r2SCAN+rVV10 run on La₃Sn₂Zn (No. 62) finished: computed energy band gap = 0.00 eV
r2SCAN+rVV10 run on C₂₀H₁₂FeN₈Pt (No. 2) finished: formation enthalpy = 0.08 eV/atom
r²SCAN run on AlSi₂Sr₆ (No. 12) finished: average Bader volume of Sr = 26.0 Å³, average Bader volume of Al = 65.5 Å³, average Bader volume of Si = 44.1 Å³
r²SCAN run on BGeNdO₅ (No. 14) finished: bulk modulus B_0 = 139 GPa
r2SCAN+U run on Mg₂Ni₃O₈ (No. 12) finished: formation energy relative to the convex hull = 74 meV atom⁻¹, ρ_calc = 4.68 g/cc
r2SCAN+rVV10 run on Cr₂Ni₂Se₅ (No. 12) finished: total magnetic moment per atom = 0.00 μ_B/atom
PBEsol run on CCuMo₂ (No. 194) (remark: without LO-TO splitting) finished: highest Γ-point phonon frequency = 667 cm^-1
r2SCAN+rVV10 run on zinc monoantimonide (No. 14) finished: density of states effective mass for electrons = 0.32 m_0, N_c at 300 K = 4.5e+18 cm⁻³, energy separation to the next conduction band = 0.15 eV, effective mass of holes = 0.22 m_0, valence band DOS mass = 0.98 m_0, effective DOS N_v (T = 300 K) = 2.4e+19 cm⁻³; vs experiment: ZnSb (orthorhombic, Pbca): hole mass 0.53 m_e
r²SCAN run on HfNd₂S₅ (No. 62), at 300 K finished: a-axis lattice thermal conductivity of a single 100 nm grain = 1.5 W/m·K, b-axis κ_ph within one 100 nm crystallite = 2.5 W/m·K, lattice thermal conductivity along the c axis within a single 100 nm grain = 2.1 W/m·K
r²SCAN run on GdNi₅ (No. 191) finished: total magnetic moment per atom = 1.47 μ_B/atom; vs experiment: saturation moment per atom 1.033 μB
r²SCAN run on HfTiZr₃ (No. 63) finished: bulk modulus B_0 = 101 GPa
r²SCAN run on beta-LiUO2(AsO4) (P-1) finished: elastic constant C11 = 68.8 GPa, elastic constant C12 = 27.4 GPa, elastic constant C13 = 48.3 GPa, elastic constant C22 = 63.9 GPa, elastic constant C23 = 53.8 GPa, elastic constant C33 = 115 GPa